r²SCAN predicts that Cs4NaU3O12 (space group Im-3m) has a magnetisation of 0.033 T and a spin polarisation at Fermi level of -95 %. r²SCAN gives rhombohedral Ba3Ru2O9 (space group R-3c) a magnetisation of 0.23 T and a spin polarisation at Fermi level of 100 %. r²SCAN gives triclinic NiPt (space group P-1) a magnetisation of 0.55 T and a spin polarisation at Fermi level of -58 %. Experimentally, NiPt (disordered, Fm-3m) has a saturation moment per atom of 0.25 μB (disordered, vibrating sample magnetometer). r²SCAN predicts that monoclinic Sc5Ga3 (space group C2/m) has a magnetisation of 0.020 T and a spin polarisation at Fermi level of 12 %. r²SCAN+U predicts that Ni2CoFe3(PO4)6 (space group R3) has a magnetisation of 0.60 T and a spin polarisation at Fermi level of 39 %. r²SCAN predicts that hexagonal YV6Sn4Ge2 (space group P6/mmm) has a magnetisation of 0.055 T and a spin polarisation at Fermi level of -20 %. r²SCAN+rVV10 gives monoclinic CrP2S7 (space group C2) a magnetisation of 0.096 T and a spin polarisation at Fermi level of 100 %. r²SCAN+rVV10 predicts that K3YU2S6 (space group C2/m) has a magnetisation of 0.22 T and a spin polarisation at Fermi level of 100 %. r²SCAN+rVV10 gives TlAuUTe3 (space group P21/m) a magnetisation of 0.12 T and a spin polarisation at Fermi level of 74 %. r²SCAN+U predicts that orthorhombic BiMnO3 (bismuth manganese trioxide) (space group Pnma) has a magnetisation of 0.77 T. Experimentally, BiMnO3 (monoclinic distorted perovskite, C2/c) has a saturation moment per atom of 0.72 μB (ceramic, 5 K, magnetometry). r²SCAN predicts that monoclinic AgCuInCl6 (space group C2) has a magnetisation of 0.056 T. r²SCAN+rVV10 predicts that tetragonal LaPuO2Br2 (space group P4mm) has a magnetisation of 0.47 T. r²SCAN+U predicts that monoclinic CuCr3O8 (space group C2/m) has a magnetisation of 0.24 T. r²SCAN+rVV10 gives monoclinic Cs3ScU2Se6 (space group C2/m) a magnetisation of 0.18 T and a spin polarisation at Fermi level of 100 %. r²SCAN gives monoclinic Sr2RhTiO6 (space group C2/m) a magnetisation of 0.098 T and a spin polarisation at Fermi level of -98 %. r²SCAN gives orthorhombic Ti2Ni5Ir (space group Pbam) a magnetisation of 0.051 T and a spin polarisation at Fermi level of -36 %. r²SCAN predicts that Mo2MnB2 (space group Immm) has a magnetisation of 0.49 T and a spin polarisation at Fermi level of -8 %. r²SCAN gives orthorhombic NaNiUS3 (space group Cmcm) a magnetisation of 0.093 T and a spin polarisation at Fermi level of 100 %. r²SCAN predicts that monoclinic NaEuO2 (space group C2/c) has a magnetisation of 1.21 T and a spin polarisation at Fermi level of 100 %. r²SCAN+U+rVV10 gives KCaMnBr6 (space group P-31c) a magnetisation of 0.16 T and a spin polarisation at Fermi level of 100 %. r²SCAN gives Ti5Sn2Sb (space group Pbam) a magnetisation of 0.091 T and a spin polarisation at Fermi level of 17 %. r²SCAN predicts that LaMg3Ni8 (space group R3m) has a magnetisation of 0.12 T and a spin polarisation at Fermi level of -42 %. r²SCAN+U predicts that MnGaAm2O6 (space group P21/c) has a magnetisation of 0.79 T. r²SCAN predicts that orthorhombic MnCr2Te4 (space group Fdd2) has a magnetisation of 0.72 T and a spin polarisation at Fermi level of 98 %. r²SCAN+U predicts that cubic Ba2NiPtO6 (space group Fm-3m) has a magnetisation of 0.36 T and a spin polarisation at Fermi level of -100 %. r²SCAN+rVV10 predicts that orthorhombic BaAgPuSe3 (space group Cmcm) has a magnetisation of 0.35 T. r²SCAN gives Li5ThO5 (space group C2/m) a magnetisation of 0.088 T and a spin polarisation at Fermi level of -98 %. r²SCAN+U+rVV10 predicts that monoclinic AgV2Cl8 (space group C2/m) has a magnetisation of 0.12 T and a spin polarisation at Fermi level of 100 %. r²SCAN gives tetragonal Zr2CrNi9 (space group P4/mmm) a magnetisation of 0.20 T and a spin polarisation at Fermi level of 90 %. r²SCAN+rVV10 gives Tl2Cr2TiSe6 (space group C2/m) a magnetisation of 0.26 T. r²SCAN+U+rVV10 gives monoclinic K2VBr6 (space group C2/m) a magnetisation of 0.044 T. r²SCAN gives MnCoIr6 (space group P4/mmm) a magnetisation of 0.063 T and a spin polarisation at Fermi level of -33 %.